Simulation summary

Q: What does r²SCAN give for orthorhombic Fe2BiSbO8 (space group Immm) (+2.4% [100] uniaxial strain)?
A: The average volume per atom is 11.6 Å³/atom.

Q: What does r²SCAN give for wurtzite InP (space group P63mc) (-0.8% biaxial strain in the (10-10) plane)?
A: The average volume per atom is 25.5 Å³/atom.
Experiment gives unstrained InP (F-43m) a volume of 25.41 Å³/atom (diffraction).

Q: What does r²SCAN give for orthorhombic sodium silanide (space group Pnma)?
A: The average volume per atom is 12.7 Å³/atom.

Q: What does r²SCAN give for orthorhombic CaPdGe2 (calcium palladium germanide) (space group Cmcm)?
A: The average volume per atom is 20.2 Å³/atom.

Q: What does r2SCAN+D4 give for rhombohedral Al7P5Sb2 (space group R3m)?
A: The average volume per atom is 22.6 Å³/atom.

Q: What does GFN1-xTB (tight binding) give for tetragonal B3N2P (space group I-4m2) (at a pressure of 20 GPa)?
A: The average volume per atom is 7.3 Å³/atom.

Q: What does PBEsol give for Co2VSi3 (space group P-4m2)?
A: The average volume per atom is 12.8 Å³/atom.

Q: What does PBEsol give for tetragonal MgTaPtAu intermetallic (space group P4mm)?
A: The average volume per atom is 16.3 Å³/atom.

Q: What does r²SCAN give for hexagonal KBaSb (potassium barium antimonide) (space group P63/mmc)?
A: The average volume per atom is 39.4 Å³/atom.

Q: What does r2SCAN+rVV10 give for monoclinic bismuth monosulfide (space group Cm)?
A: The average volume per atom is 27.4 Å³/atom.

Task: estimate the r2SCAN+U result for schafarzikite-type CoAs2O4.
Answer: average volume per atom 14.2 Å³/atom

Q: What does r²SCAN give for NbAl3 (space group Pmm2)?
A: The average volume per atom is 16.2 Å³/atom.